[r²SCAN] ordered CaMg0.5Zn3.5 (P-4m2) (remark: metallic, and in good metals electrons carry most of the heat): K/G = 2.93, longitudinal acoustic velocity = 4.11 km/s, transverse sound velocity = 1.99 km/s, mean sound velocity vm = 2.23 km/s, Debye characteristic temperature = 248 K, minimal lattice thermal conductivity (k_min) = 0.62 W/mK
[r²SCAN] Y3Mg3Pd2Ag (P-62m) (remark: metallic, and in good metals electrons carry most of the heat): K/G = 3.55, longitudinal acoustic velocity = 4.22 km/s, transverse sound velocity = 1.91 km/s, mean sound velocity vm = 2.15 km/s, Debye characteristic temperature = 228 K, minimal lattice thermal conductivity (k_min) = 0.57 W/mK
[r²SCAN+rVV10] ordered Ba0.5Ca0.5As (P-62m): K/G = 1.95, longitudinal acoustic velocity = 4.11 km/s, transverse sound velocity = 2.27 km/s, mean sound velocity vm = 2.52 km/s, Debye characteristic temperature = 239 K, minimal lattice thermal conductivity (k_min) = 0.49 W/mK
[r²SCAN] Fe2SiS4 (Pnma): K/G = 2.04, longitudinal acoustic velocity = 5.77 km/s, transverse sound velocity = 3.14 km/s, mean sound velocity vm = 3.50 km/s, Debye characteristic temperature = 397 K, minimal lattice thermal conductivity (k_min) = 0.97 W/mK
[r²SCAN] TiNbV4 (F-43m) (remark: metallic, and in good metals electrons carry most of the heat): K/G = 8.52, longitudinal acoustic velocity = 5.50 km/s, transverse sound velocity = 1.75 km/s, mean sound velocity vm = 2.00 km/s, Debye characteristic temperature = 241 K, minimal lattice thermal conductivity (k_min) = 0.83 W/mK
[r²SCAN] MgNb2Ni9 (P4/mmm) (remark: metallic, and in good metals electrons carry most of the heat): K/G = 2.03, longitudinal acoustic velocity = 6.17 km/s, transverse sound velocity = 3.36 km/s, mean sound velocity vm = 3.75 km/s, Debye characteristic temperature = 489 K, minimal lattice thermal conductivity (k_min) = 1.4 W/mK
[r²SCAN] Nb4AlC2 (Cmcm) (remark: metallic, and in good metals electrons carry most of the heat): K/G = 1.88, longitudinal acoustic velocity = 7.17 km/s, transverse sound velocity = 4.00 km/s, mean sound velocity vm = 4.45 km/s, Debye characteristic temperature = 549 K, minimal lattice thermal conductivity (k_min) = 1.4 W/mK
[r²SCAN] HfTiMnRh (P4mm) (remark: metallic, and in good metals electrons carry most of the heat): K/G = 2.17, longitudinal acoustic velocity = 5.43 km/s, transverse sound velocity = 2.90 km/s, mean sound velocity vm = 3.24 km/s, Debye characteristic temperature = 391 K, minimal lattice thermal conductivity (k_min) = 1.0 W/mK
[r²SCAN+rVV10] C30H32N6NiO4P2S4 (P-1): K/G = 2.35, longitudinal acoustic velocity = 3.37 km/s, transverse sound velocity = 1.76 km/s, mean sound velocity vm = 1.96 km/s, Debye characteristic temperature = 266 K, minimal lattice thermal conductivity (k_min) = 0.79 W/mK
[r²SCAN] Ca2CuSn2 (C2/m) (remark: metallic, and in good metals electrons carry most of the heat): K/G = 1.52, longitudinal acoustic velocity = 4.41 km/s, transverse sound velocity = 2.61 km/s, mean sound velocity vm = 2.89 km/s, Debye characteristic temperature = 293 K, minimal lattice thermal conductivity (k_min) = 0.62 W/mK
[r²SCAN] Ba4Y2Cu6O13 (Pmmm) (remark: metallic, and in good metals electrons carry most of the heat): K/G = 1.92, longitudinal acoustic velocity = 5.40 km/s, transverse sound velocity = 2.99 km/s, mean sound velocity vm = 3.33 km/s, Debye characteristic temperature = 413 K, minimal lattice thermal conductivity (k_min) = 1.1 W/mK
[r²SCAN] DyRuSi (Pnma) (remark: metallic, and in good metals electrons carry most of the heat): K/G = 2.48, longitudinal acoustic velocity = 4.88 km/s, transverse sound velocity = 2.50 km/s, mean sound velocity vm = 2.80 km/s, Debye characteristic temperature = 320 K, minimal lattice thermal conductivity (k_min) = 0.81 W/mK
[r²SCAN] perovskite YRuO3: K/G = 2.62, longitudinal acoustic velocity = 6.68 km/s, transverse sound velocity = 3.36 km/s, mean sound velocity vm = 3.77 km/s, Debye characteristic temperature = 498 K, minimal lattice thermal conductivity (k_min) = 1.5 W/mK
[r²SCAN] Hf3Ir2In3 (P-62m) (remark: metallic, and in good metals electrons carry most of the heat): K/G = 2.23, longitudinal acoustic velocity = 4.16 km/s, transverse sound velocity = 2.20 km/s, mean sound velocity vm = 2.46 km/s, Debye characteristic temperature = 271 K, minimal lattice thermal conductivity (k_min) = 0.65 W/mK
[r²SCAN] YAgZn3 (Cmcm) (remark: metallic, and in good metals electrons carry most of the heat): K/G = 5.51, longitudinal acoustic velocity = 3.91 km/s, transverse sound velocity = 1.49 km/s, mean sound velocity vm = 1.69 km/s, Debye characteristic temperature = 190 K, minimal lattice thermal conductivity (k_min) = 0.55 W/mK
[r²SCAN] W5Si3-type V5Si3 (remark: metallic, and in good metals electrons carry most of the heat): K/G = 1.60, longitudinal acoustic velocity = 8.35 km/s, transverse sound velocity = 4.88 km/s, mean sound velocity vm = 5.41 km/s, Debye characteristic temperature = 688 K, minimal lattice thermal conductivity (k_min) = 1.8 W/mK; vs experiment: longitudinal speed of sound 7.82 km/s (by ultrasonic measurement), transverse speed of sound 4.38 km/s (ultrasonic); V5Si3 (I4/mcm): Debye temperature 345 K (film, from parallel-resistor fit to resistivity curve, Bloch-Grüneisen resistivity fit)
[r²SCAN] Sr6NiPd (P-31c) (remark: metallic, and in good metals electrons carry most of the heat): K/G = 1.73, longitudinal acoustic velocity = 3.08 km/s, transverse sound velocity = 1.76 km/s, mean sound velocity vm = 1.96 km/s, Debye characteristic temperature = 167 K, minimal lattice thermal conductivity (k_min) = 0.30 W/mK
[r²SCAN] Ag5Au (Amm2) (remark: metallic, and in good metals electrons carry most of the heat): K/G = 3.81, longitudinal acoustic velocity = 3.56 km/s, transverse sound velocity = 1.57 km/s, mean sound velocity vm = 1.77 km/s, Debye characteristic temperature = 204 K, minimal lattice thermal conductivity (k_min) = 0.56 W/mK
[r²SCAN] Ba2LaBiO6 (P2_1/c): K/G = 2.39, longitudinal acoustic velocity = 5.06 km/s, transverse sound velocity = 2.62 km/s, mean sound velocity vm = 2.94 km/s, Debye characteristic temperature = 340 K, minimal lattice thermal conductivity (k_min) = 0.87 W/mK
[r²SCAN] Sc2Nb3Ge4 (Pnma) (remark: metallic, and in good metals electrons carry most of the heat): K/G = 1.61, longitudinal acoustic velocity = 6.19 km/s, transverse sound velocity = 3.61 km/s, mean sound velocity vm = 4.00 km/s, Debye characteristic temperature = 458 K, minimal lattice thermal conductivity (k_min) = 1.1 W/mK
[r²SCAN] Fe7Co (Pmmm) (remark: metallic, and in good metals electrons carry most of the heat): K/G = 2.39, longitudinal acoustic velocity = 5.93 km/s, transverse sound velocity = 3.07 km/s, Debye characteristic temperature = 452 K, minimal lattice thermal conductivity (k_min) = 1.3 W/mK
[r²SCAN] SrAuGa2Al (Imm2) (remark: metallic, and in good metals electrons carry most of the heat): K/G = 1.85, longitudinal acoustic velocity = 4.15 km/s, transverse sound velocity = 2.32 km/s, mean sound velocity vm = 2.59 km/s, Debye characteristic temperature = 279 K, minimal lattice thermal conductivity (k_min) = 0.64 W/mK
[r²SCAN+rVV10] La6YTe8 (Fm-3m) (remark: metallic, and in good metals electrons carry most of the heat): K/G = 1.98, longitudinal acoustic velocity = 3.77 km/s, transverse sound velocity = 2.07 km/s, mean sound velocity vm = 2.31 km/s, Debye characteristic temperature = 210 K, minimal lattice thermal conductivity (k_min) = 0.41 W/mK
[r²SCAN] CuAg6 (I4/mmm) (remark: metallic, and in good metals electrons carry most of the heat): K/G = 3.58, longitudinal acoustic velocity = 3.82 km/s, transverse sound velocity = 1.72 km/s, mean sound velocity vm = 1.94 km/s, Debye characteristic temperature = 228 K, minimal lattice thermal conductivity (k_min) = 0.63 W/mK
[r²SCAN] Ba2LaAu6 (P6/mmm) (remark: metallic, and in good metals electrons carry most of the heat): K/G = 3.73, longitudinal acoustic velocity = 2.72 km/s, transverse sound velocity = 1.21 km/s, mean sound velocity vm = 1.36 km/s, Debye characteristic temperature = 136 K, minimal lattice thermal conductivity (k_min) = 0.32 W/mK
[r²SCAN] MnP-type FeAs (Pnma) (remark: metallic, and in good metals electrons carry most of the heat): K/G = 1.08, longitudinal acoustic velocity = 5.22 km/s, transverse sound velocity = 3.36 km/s, mean sound velocity vm = 3.68 km/s, Debye characteristic temperature = 455 K, minimal lattice thermal conductivity (k_min) = 1.1 W/mK
[r²SCAN] AgAlSnSe4 (Imma): K/G = 2.81, longitudinal acoustic velocity = 4.12 km/s, transverse sound velocity = 2.02 km/s, mean sound velocity vm = 2.27 km/s, Debye characteristic temperature = 234 K, minimal lattice thermal conductivity (k_min) = 0.54 W/mK
[r²SCAN+rVV10] CaPd4Bi12 (Im-3) (remark: metallic, and in good metals electrons carry most of the heat): K/G = 4.11, longitudinal acoustic velocity = 3.02 km/s, transverse sound velocity = 1.30 km/s, mean sound velocity vm = 1.46 km/s, Debye characteristic temperature = 143 K, minimal lattice thermal conductivity (k_min) = 0.34 W/mK
[r²SCAN] Sc5Se4S (Immm) (remark: metallic, and in good metals electrons carry most of the heat): K/G = 1.93, longitudinal acoustic velocity = 5.66 km/s, transverse sound velocity = 3.13 km/s, mean sound velocity vm = 3.49 km/s, Debye characteristic temperature = 384 K, minimal lattice thermal conductivity (k_min) = 0.91 W/mK
[r²SCAN] Fe2NiPt (P4/mmm) (remark: metallic, and in good metals electrons carry most of the heat): K/G = 2.40, longitudinal acoustic velocity = 5.09 km/s, transverse sound velocity = 2.63 km/s, mean sound velocity vm = 2.95 km/s, Debye characteristic temperature = 377 K, minimal lattice thermal conductivity (k_min) = 1.1 W/mK
[r²SCAN] Ti3Si (I-4) (remark: metallic, and in good metals electrons carry most of the heat): K/G = 1.99, longitudinal acoustic velocity = 7.04 km/s, transverse sound velocity = 3.86 km/s, mean sound velocity vm = 4.31 km/s, Debye characteristic temperature = 506 K, minimal lattice thermal conductivity (k_min) = 1.3 W/mK
[r²SCAN] Y5RhSe4 (I4/mmm) (remark: metallic, and in good metals electrons carry most of the heat): K/G = 1.86, longitudinal acoustic velocity = 4.79 km/s, transverse sound velocity = 2.68 km/s, mean sound velocity vm = 2.99 km/s, Debye characteristic temperature = 309 K, minimal lattice thermal conductivity (k_min) = 0.68 W/mK